Compound  Symmetry  Case  Theory  Remark  Result  expt.
R-3 ScCl3(0001) on P63/mmc MoS2(0001)  -  -  r2SCAN+rVV10 with HSE06 band edges  -  band offset VBM(ScCl₃) − VBM(MoS₂) -3.19 eV; band offset CBM(ScCl₃) − CBM(MoS₂) 0.52 eV  -
Rb₂SnI₃Br  Immm, #71  -  r2SCAN+rVV10  -  calculated minimum vertical band gap in the presence of SOC 0.80 eV  -
GeSb2Se2Te2  R-3m  (10-11) surface, 10.6 Å film  PBEsol  -  surface electron affinity 4.47 eV  -
ZnIn₂TiO₆  R3, #146  -  r2SCAN  -  electron polaron coupling constant α 1.48; conduction-band polaron binding energy 100 meV; electron polaron effective mass 0.52 m_0; mean longitudinal optical phonon energy 67 meV  -
HfSiC₂  P6₃mc, #186  -  PET-OMat-S (machine-learned potential)  -  V/N 13.4 Å³/atom  -
15R-ZnS  R3m, #160  +1.5% uniaxial strain along [0001]  PET-OMat-S (machine-learned potential)  -  V/N 20.4 Å³/atom  unstrained ZnS (15-layer polytype, R3m): volume = 19.85 Å³/atom (diffraction)
Ba₃CoRu₂O₉  Cmcm, #63  -  r2SCAN+U  -  electric field gradient (EFG) Vzz at cobalt nuclei 8.32 ×10²¹ V/m²; asymmetry parameter of the electric field gradient at Co 0.92; Co quadrupolar coupling constant CQ (absolute value) 84.5 MHz; position of the highest-frequency peak in the cobalt NQR spectrum 16.5 MHz; electric field gradient (EFG) Vzz at ruthenium nuclei -0.91 ×10²¹ V/m²; asymmetry parameter of the electric field gradient at Ru 0.31  -
SrYCuSi₃  Fmmm, #69  -  r2SCAN  metallic, and in good metals electrons carry most of the heat  K/μ 1.35; longitudinal acoustic velocity 6.15 km s⁻¹; transverse sound velocity 3.76 km s⁻¹; average sound speed v_avg 4.15 km s⁻¹; Debye temperature θD 452 K; glass limit of κ_lat 1.0 W m⁻¹ K⁻¹  -
MgAg₂Zn₂  C2/m, #12  -  r2SCAN  -  distance between nearest zinc atoms 2.64 angstrom; dNN(Ag–Zn) 2.74 angstrom; dNN(Mg–Ag) 2.78 angstrom  -
CuCo₂As₂O₈  P1̄, #2  -  HSE06  -  lattice parameter along the a axis 5.068 angstrom; b-axis lattice constant 5.343 angstrom; unit-cell edge length c 6.716 angstrom; crystallographic density Dx 4.794 g/cm^3; mean distance to the closest neighbouring atom 1.747 angstrom; shortest nearest-neighbor distance 1.660 angstrom  -
NaHg₂O₂I  P6₂22, #180  -  r2SCAN  signs depend on the cell's orientation  ionic contribution to the clamped EO tensor element r41 -0.02 pm/V  -
Mn2CoIr  I-4m2  -  r2SCAN+SOC  -  magnetocrystalline anisotropy constant 4.80 MJ/m³; magnetocrystalline anisotropy energy 0.52 meV per magnetic atom; anisotropy field 26 T; magnetic hardness parameter κ 5.35; theoretical (BH)_max 42 kJ/m³; spin-only magnetisation 0.46 T  -
LaCu₃Zn₂  P6/mmm, #191  -  r2SCAN  -  interband part of Im ε(ω) at a photon energy of 0.5 eV 100; interband part of Im ε(ω) at a photon energy of 0.75 eV 53; interband part of Im ε(ω) at a photon energy of 1 eV 43; interband part of Im ε(ω) at a photon energy of 1.25 eV 33; interband part of Im ε(ω) at a photon energy of 1.5 eV 20; interband part of Im ε(ω) at a photon energy of 2 eV 8.8  -
GeHfO₃  Pm3̄m, #221  at 12 GPa  r2SCAN  -  calculated Eg 1.92 eV  -
ferroelectric orthorhombic HfO₂  -  -  r2SCAN  -  me*[001] 1.4 m_0; electron m* (∥ b) 3.1 m_0; electron effective mass me* along the a direction 3.1 m_0  -
Na4MgTeO6  C2  interstitial O  r2SCAN with HSE06 band edges  -  transition level ε(+/0) measured from the VBM 1.48 eV; transition level ε(+/0) measured down from the CBM 3.12 eV  -
LaSe2  P21/c  N on Se's site, site 4e at 0.5 0.68 0.38, in the growth that favours it most  r2SCAN+rVV10 with HSE06 band edges  -  defect formation energy of the +1 charge state for EF at the valence band edge 4.13 eV; defect formation energy of the 0 charge state for EF at the valence band edge 3.55 eV; defect formation energy of the -1 charge state for EF at the valence band edge 3.56 eV  -
ZnAl₂O₄ spinel  -  -  r2SCAN+U  -  E_form -2.98 eV atom⁻¹  formation enthalpy = -2071 kJ/mol (298 K)
Ge(100) with a tetragonal MoO₂(100) overlayer  -  -  r2SCAN+rVV10  this method failed a lab check: work of separation  W_sep 1.28 J m⁻²  -
YFe₃Ga₂  P6/mmm, #191  -  r2SCAN+SOC  -  spin-only magnetisation 0.72 T  -
CsNaNiH6  P312  -  r2SCAN+SOC  -  spin splitting of the valence band 7 meV; spin-orbit-induced spin splitting in the conduction band 0.00 meV; k-linear conduction-band spin-splitting coefficient 0.11 eV Å  -
Li₄GeIrO₆  C2, #5  -  r2SCAN  -  average Bader charge of Li 0.90 e; average Bader charge of Ge 2.46 e; average Bader charge of Ir 1.68 e; average Bader charge of O -1.29 e  -
TlCr₃Se₅  P1̄, #2  -  LDA  -  density of electronic states g(E) within roughly 0.4 eV on either side of the Fermi level 0.277 states/eV per atom; spin polarisation in the vicinity of the Fermi level 77.77 %; maximum local spin moment 3.249 μB  -
AuGaSe2  Cc  -  r2SCAN+rVV10  -  u_rms(Au) along a at 298 K 0.133 angstrom; square root of the b-axis mean-square displacement of Au at 298 K 0.129 angstrom; root-mean-square displacement of gold along the c axis at 298 K 0.172 angstrom; u_rms(Ga) along a at 298 K 0.106 angstrom; square root of the b-axis mean-square displacement of Ga at 298 K 0.115 angstrom; root-mean-square displacement of gallium along the c axis at 298 K 0.116 angstrom  -
Ba₂LuCu₃O₆  P4/mmm, #123  -  r2SCAN  -  dNN(Cu–O) 1.80 angstrom; dNN(Lu–O) 2.37 angstrom; dNN(Ba–O) 2.76 angstrom  -
Sr₂Pd₃AgZn₄  P4̄m2, #115  -  r2SCAN  -  bulk modulus B 76 GPa  -
2H-ZnSe  -  zinc on the selenium site (Zn_{Se}), in the growth that favours it most  r2SCAN with HSE06 band edges  -  formation energy (EF = Eg/2) 2.65 eV  -
Zr₄GaN₂  Cmcm, #63  -  r2SCAN  -  N quadrupolar coupling constant CQ (absolute value) 0.530 MHz; position of the highest-frequency peak in the nitrogen NQR spectrum 0.503 MHz  -
Zr₄Os₈Si₃B  Pm3̄m, #221  -  r2SCAN  -  E_form -0.23 eV atom⁻¹  -
WPd₈  I4/mmm, #139  -  r2SCAN  -  width of the energy range where the principal components of Re ε differ in sign 0.00 eV; absorptive part ε2 of the interband dielectric function averaged from 800 to 2500 nm 57  -
CH3GeNO  Pnma  -  HSE06+D3(BJ)  -  effective mass of electrons 1.13 m_0  -
LaHfZn₁₇  R3m, #160  -  r2SCAN  -  distance between nearest zinc atoms 2.52 angstrom; dNN(Hf–Zn) 2.92 angstrom; dNN(La–Zn) 3.14 angstrom  -